First-principles data

At the PBEsol, quasi-harmonic to first order, at constant pressure, with the electrons' part, if any level, Tl2HgSnTe4 [No. 121] shows a molar heat capacity C_p at room temperature using the PBEsol functional of 204.8 J/(mol K).
At the PBEsol, quasi-harmonic to first order, at constant pressure level, Co2Nb4O13 [C2/m] shows a molar heat capacity C_p at room temperature using the PBEsol functional of 352 J/(mol K).
According to PBEsol, quasi-harmonic to first order, at constant pressure, with the electrons' part, if any, LiZr2S4 [No. 227] has a molar heat capacity C_p at room temperature using the PBEsol functional of 159.6 J/(mol K).
At the PBEsol, quasi-harmonic to first order, at constant pressure, with the electrons' part, if any level, LaNiPH2 [No. 194] shows a molar heat capacity C_p at room temperature using the PBEsol functional of 79.0 J/(mol K).
According to PBEsol, quasi-harmonic to first order, at constant pressure, CaAlSiN3 [No. 9] has a molar heat capacity C_p at room temperature using the PBEsol functional of 98.4 J/(mol K).
At the PBEsol, quasi-harmonic to first order, at constant pressure level, ScAlSi [No. 63] shows a molar heat capacity C_p at room temperature using the PBEsol functional of 67.8 J/(mol K).
According to PBEsol, quasi-harmonic to first order, at constant pressure, with the electrons' part, if any, Y3Ru [No. 62] has a molar heat capacity C_p at room temperature using the PBEsol functional of 100.4 J/(mol K).
At the PBEsol, quasi-harmonic to first order, at constant pressure, with the electrons' part, if any level, MoMnB2 [No. 38] shows a molar heat capacity C_p at room temperature using the PBEsol functional of 73.6 J/(mol K).
As measured, CdSe (P63mc) has a heat capacity of 49.4 J/(mol K) (298 K, experimental value quoted from handbooks). At the PBEsol, quasi-harmonic to first order, at constant pressure level, sphalerite-type CdSe shows a molar heat capacity C_p at room temperature using the PBEsol functional of 48.2 J/(mol K).
According to PBEsol, quasi-harmonic to first order, at constant pressure, SmTcPO [P4/nmm] has a molar heat capacity C_p at room temperature using the PBEsol functional of 88.4 J/(mol K).
At the PBEsol, quasi-harmonic to first order, at constant pressure, with the electrons' part, if any level, La4Pb3 [No. 220] shows a molar heat capacity C_p at room temperature using the PBEsol functional of 176.4 J/(mol K).
Experiment gives TiSi2 (Fddd) a heat capacity of 65.49 J/(mol K) (298 K). At the PBEsol, quasi-harmonic to first order, at constant pressure level, C40 TiSi2 [No. 180] shows a molar heat capacity C_p at room temperature using the PBEsol functional of 66.3 J/(mol K).